First-principles data

Q: What does DFT-r2SCAN give for cubic La4CuAl3O12 [Im-3m, #229]?
A: The net spin moment is 0.00 Bohr magnetons per atom.

Task: estimate the DFT-r2SCAN result for monoclinic Sn3Si5GeC3 [Cm, #8] (-1.5% biaxial strain in the (001) plane).
Answer: maximum distance from C to its first-shell neighbors 2.225 Å and perpendicular strain ε_⊥ along the (001) normal 0.523 %

Q: What does r²SCAN+U give for monoclinic Ag2NiGeO4 [P2/m, #10]?
A: The mean atomic volume is 11.9 Å³/atom.

Task: estimate the DFT-r2SCAN result for Pu2Rh2In [P4/mbm] (remark: One compound that might be among its lowest competing phases, Pu5Rh4 (from the Materials Project, space group Pnma, with 36 atoms in its primitive cell), went uncalculated, so the energy above the hull may be too low).
Answer: E_above_hull 0.0 meV per atom

Task: estimate the r²SCAN+rVV10 result for In2GaAlTe4 [C2].
Answer: E_above_hull 118 meV per atom, cohesive energy (E_coh) 3.08 eV per atom, density 5.35 g/cm³ and formation energy with SOC -0.313 eV per atom

Task: estimate the DFT-r2SCAN result for rhombohedral YPdPtZn [R3m, #160].
Answer: per-atom electron population of the occupied Zn(3d) states 10 and centroid of the occupied Zn 3d PDOS (E_F = 0) -7.31 eV

Task: estimate the DFT-r2SCAN result for HfZrIn [I4mm].
Answer: ω_p 3.77 eV, root mean square (RMS) electron velocity on the Fermi surface 5.26 ×10⁵ m/s, ρ_0λ product 19.1 ×10⁻¹⁶ Ω m², ħω_p,min 1.56 eV, max. plasma freq. 4.48 eV and ρλ along the most favorable axis 13.5 ×10⁻¹⁶ Ω m²

Q: What does DFT-r2SCAN give for tetragonal Ca2MnZn3Ge4 [P-4m2, #115]?
A: The minimum zinc–germanium bond distance d_min is 2.42 Å, the minimum manganese–germanium bond distance d_min is 2.57 Å and the minimum calcium–germanium bond distance d_min is 3.22 Å.

Task: estimate the r²SCAN+rVV10 result for a fcc Cu(100)/tetragonal WO3(001) stack.
Answer: minimum interfacial distance 1.96 Å and interface dipole -1.87 eV

Q: What does r²SCAN+rVV10 give for monoclinic C3H8O6P2Zn [P21/c, #14]?
A: The C46 is -1.4 GPa.

Q: What does DFT-PBEsol give for MgZr2Pt9 [P4/mmm]?
A: The density of states within about 0.4 eV of the Fermi energy is 0.523 states/eV per atom.

Task: estimate the r²SCAN with HSE06 band edges result for the V_{Sr} defect in monoclinic Sr2NbN3 [C2/c, #15] (site 8f at 0.24 0.2 0.86, in the growth that favours it most) (remark: further charges may be stable).
Answer: defect formation energy with E_F halfway between the VBM and CBM 2.65 eV

Task: estimate the r²SCAN+rVV10, against HSE06's band edges result for Na on Mg's site in Mg2CdZn2Te5 [I-4m2].
Answer: acceptor transition level relative to the valence band maximum 0.31 eV and distance of the deepest charge transition level from the closer band edge 0.31 eV

Task: estimate the DFT-r2SCAN result for tetragonal Sc4Ru2ZnAl (103) [P4/mmm, #123].
Answer: work function 3.54 eV

Q: What does DFT-r2SCAN give for monoclinic Ca8CdTl2 [C2/m, #12]?
A: The calculated bandgap energy is 0.00 eV.

Task: estimate the r²SCAN+rVV10 result for monoclinic La6P5F (10-1) [C2/m, #12] (top layer La6P5F, then La6P5F).
Answer: mean tensile surface stress (τ_11 + τ_22)/2 0.7 N/m

Q: What does r²SCAN+rVV10 give for triclinic RbCuSbCl6 [P1, #1]?
A: The m_e* at 10° from [111] is 41 m₀ and the m_e* at 16° from [11−1] is 49 m₀.

Q: What does DFT-r2SCAN give for orthorhombic La3Mn4Sn4 (001) [Immm, #71] (top layer LaSn2, then La)?
A: The work function is 3.96 eV.

Q: What does DFT-HSE06 give for orthorhombic cesium tin iodide [Pnma, #62] (remark: it relaxed far from the starting structure)?
A: The calculated bandgap energy is 1.22 eV.

Task: estimate the r²SCAN+D3(BJ) result for orthorhombic SiSeS [Pbcm, #57] (Pbcm order with 33% unlike pairs).
Answer: mean atomic volume 26.0 Å³/atom

Task: estimate the r²SCAN+U+rVV10 result for trigonal K3PbMn2Cl9 [P-3m1, #164].
Answer: calculated bandgap energy 3.93 eV

Task: estimate the derived from HSE06 and from an estimate of the branch point (r²SCAN+rVV10) result for hexagonal InAlSe3 [P61, #169].
Answer: shifted CNL position E_CNL − E_C -1.133 eV

Task: estimate the DFT-PBEsol result for tetragonal W4Cu [I4/mmm, #139].
Answer: ρλ figure of merit for basal-plane transport 11.12 10⁻¹⁶ Ω m², ρ_0 × λ (∥ c) 14.79 10⁻¹⁶ Ω m², ν_VRH 0.328, v_L (polycrystal) 4.936 km/s, polycrystalline transverse sound velocity 2.499 km/s and elastic Debye temperature θ_D 338.7 K

Task: estimate the DFT-r2SCAN result for tetragonal BaGa4 [I4/mmm, #139].
Answer: mean force-constant self-term for Ba 72 N/m and mean force-constant self-term for Ga 77 N/m